DFT results

Within PET-OMAD-S (machine-learned potential), Ru5RhPt2 (P3m1) is found to have a lowest optical phonon at the zone centre (negative if imaginary) of 39.32 cm⁻¹.
Within HSE12s, EuFLiS (P4/nmm, #129) is found to have a lowest optical phonon at the zone centre (negative if imaginary) of 82.20 cm⁻¹.
Within r²SCAN, Zr6NiIn2 (P-62m) is found to have a lowest optical phonon at the zone centre (negative if imaginary) of 74.30 cm⁻¹.
Within HSE, Nb7Pt intermetallic (I4/mmm, #139) is found to have a lowest optical phonon at the zone centre (negative if imaginary) of 106.8 cm⁻¹.
As4In5Sb (R3m, #160) (at 1 GPa) was studied in PET-OMAD-S (machine-learned potential), where its lowest optical phonon at the zone centre (negative if imaginary) equals 27.30 cm⁻¹.
Bi2Se3 (R-3c) was studied in GGA-PBEsol, where its lowest optical phonon at the zone centre (negative if imaginary) equals 28.77 cm⁻¹, its mean lattice thermal conductivity at 300 K equals 0.816 W/(m K), its lattice thermal conductivity across the c axis at 300 K equals 0.793 W/(m K), its lattice thermal conductivity along the c axis at 300 K equals 0.861 W/(m K) and its mean lattice thermal conductivity at 300 K with a single isotope of each element equals 0.817 W/(m K). Measurements on Bi2Se3 (R-3m) find a thermal conductivity of 2.4 W/(m K) (298 K), a thermal conductivity of 2.39 W/(m K) (in the basal plane, 300 K, less the electrons' part, lattice part) and a thermal conductivity of 0.024 W/(cm K) (298 K, lattice part).
Within GGA-PBEsol, O6SbTeTl (P312, #149) (+2% biaxial strain in the (0001) plane, other dimensions held) is found to have a lowest optical phonon at the zone centre (negative if imaginary) of 40.28 cm⁻¹, a mean electronic relative permittivity of 3.980, a long-wavelength refractive index (mean over directions) of 1.995 and a birefringence (extraordinary less ordinary index) of -0.101.
AsGa4PSb2 (I-4, #82) was studied in GGA-PBEsol, where its lowest optical phonon at the zone centre (negative if imaginary) equals 63.12 cm⁻¹, its mean lattice thermal conductivity at 300 K equals 17.32 W/(m K), its lattice thermal conductivity across the c axis at 300 K equals 17.76 W/(m K), its lattice thermal conductivity along the c axis at 300 K equals 16.44 W/(m K) and its mean lattice thermal conductivity at 300 K with a single isotope of each element equals 17.67 W/(m K).